Q: What does PBEsol give for KInO2 (P63/mmc) (+2% biaxial strain in the (11-20) plane)?
A: The static dielectric constant is 11.2.

Q: What does r2SCAN give for a-HfSiO₄ covered by crystalline Nb₃YC₄, with 7 interfacial O atoms per nm² (remark: a learned potential made the glass; this method failed its lab check)?
A: The effective work function is 3.996 eV.

Task: estimate the PBEsol result for CaZrPbO5 (P-1) (+2.4% uniaxial strain along [100]) (remark: without LO-TO splitting).
Answer: highest Γ-point phonon frequency 680 cm⁻¹

Task: estimate the r2SCAN result for ordered W₀.₅Mo₀.₅C (Pmm2, #25).
Answer: bulk modulus 383 GPa
Experiment gives W0.5Mo0.5C (alloy, P-6m2) a bulk modulus of 399.9 GPa (in situ high-pressure XRD).

Task: estimate the r2SCAN result for Zr₃Ni₂In₃ (P-62m, #189).
Answer: Drude plasma frequency 2.90 eV, root mean square (RMS) electron velocity on the Fermi surface 3.14 ×10⁵ m/s, electrical resistivity times electron MFP 19.3 ×10⁻¹⁶ Ω m², lowest plasma frequency ωp 2.24 eV, ħω_p (max) 3.90 eV and product of bulk resistivity and mean free path (ρ0λ) along the optimal axis 11.8 ×10⁻¹⁶ Ω m²

Q: What does r2SCAN give for B19 TiAu?
A: The shear modulus μ is 54 GPa.

Q: What does r2SCAN+rVV10 give for ZrV₂Te₆ (C2/m, #12)?
A: The exfoliation energy without layer relaxation is 25.9 meV Å⁻², the d_interlayer (bulk) is 6.55 Å and the shortest interlayer contact distance d_min is 3.64 Å.

Task: estimate the HSE06 result for MoTeSe (P6₃mc, #186).
Answer: theoretical Eg (direct) 1.63 eV, theoretical energy gap including spin-orbit interaction 1.12 eV and theoretical min. direct gap (incl. SOC) 1.50 eV

Task: estimate the PBEsol result for Ag4TiTe4 (I-42m).
Answer: volume per atom 28.0 Å3/atom

Task: estimate the r2SCAN+rVV10 result for LaHBrF (R-3m, #166).
Answer: La 5d electron count per atom (filled states) 1.4, band center ε_5d − E_VBM of occupied La states -2.13 eV, La 4f electron count per atom (filled states) 0.2, band center ε_4f − E_VBM of occupied La states -1.58 eV, H 1s electron count per atom (filled states) 1.1 and band center ε_1s − E_VBM of occupied H states -1.02 eV

Q: What does LDA give for D03 Fe₃Ga (Fm-3m, #225)?
A: The ΔHf is -0.01 eV atom⁻¹.

Task: estimate the r2SCAN+rVV10 result for Pn-3m SiC2N4(100) on Immm Na2PtO2(010).
Answer: shortest nearest-neighbor distance across the interface 2.37 Å

Task: estimate the r2SCAN result for Zr₃MnIr₂ (Cmmm, #65).
Answer: Zr 4d PDOS at EF (states/eV/Zr atom) 0.78, Mn 3d PDOS at EF (states/eV/Mn atom) 0.86 and Ir 5d PDOS at EF (states/eV/Ir atom) 0.54

Task: estimate the r2SCAN+rVV10 result for a-(Ta₂O₅)₀.₀₈₉(ZrO₂)₀.₁₆₈(La₂O₃)₀.₀₂₈(TeO₂)₀.₇₁₅ (remark: a learned potential made the glass; this method failed its lab check; its conductivities tend to be low).
Answer: diffuson thermal conductivity (Allen-Feldman) at room temperature 0.548 W/mK and coefficient of thermal diffusivity at room temperature 0.261 mm²/s

Task: estimate the r2SCAN result for Sr2Pd2Au (Immm).
Answer: ħω_p (intraband, unscreened) 4.14 eV, smallest principal value of unscreened ħω_p 3.50 eV, energy of the lowest plasmon mode 6.95 eV, negative of the ratio of the real to the imaginary part of the permittivity at 633 nm 0.25, percentage of solar radiation absorbed by an opaque slab 49 % and visible light transmission (VLT) through a 10 nm film 43 %

Q: What does r2SCAN+rVV10 give for Im-3m V(110) on Fm-3m VH2(111)?
A: The ideal work of separation is 4.17 J/m2, the shortest nearest-neighbor distance across the interface is 1.79 Å and the Φ(V) − Φ(VH₂) is 0.378 eV.